First-principles data

crystal & space group & system & functional & atomic volume [Å³/atom] & expt. \\
\hline
HgMg$_2$Te$_4$Zn & Aem2 & - & PET-MAD-S 1.6 (machine-learned potential) & 32.7 & - \\
CsO$_3$ & P2$_1$/c & - & r²SCAN & 20.4 & - \\
ScTiO & P4/nmm & - & r²SCAN & 13.3 & - \\
CoNi$_2$ & Immm & - & OFR2 & 10.4 & - \\
AlIrO$_6$Tl & P-31c & - & r²SCAN & 11.5 & - \\
Cu$_5$Y$_4$Zn$_3$ & Pm & - & r²SCAN & 18.3 & - \\
Be$_2$GeP$_4$Sn & I-4 & - & r²SCAN & 18.7 & - \\
SrAgCl4 & Pmmn & - & r2SCAN+rVV10 & 25.7 & - \\
HfNO$_2$Sc & Imma & at 2.5 GPa & PBEsol & 11.8 & - \\
LiHfRhPb & F-43m & - & LDA & 16.4 & - \\
Br$_4$KRbTl$_2$ & P2/m & - & r2SCAN+SOC & 38.0 & - \\
GeHf$_2$NbSi$_2$ & Cmmm & - & r²SCAN & 17.2 & - \\
AgHf$_2$Mo & P4/mmm & - & r²SCAN & 18.9 & - \\
AgAl$_3$Ta$_2$ & P6$_3$/mmc & - & PBEsol & 15.6 & - \\
Hf6CoIr5 & P2/m & - & r²SCAN & 17.2 & - \\
MoO3 & P2/c & - & r2SCAN+U & 13.5 & MoO3 (Pnma): volume = 12.69 Å³/atom (diffraction) \\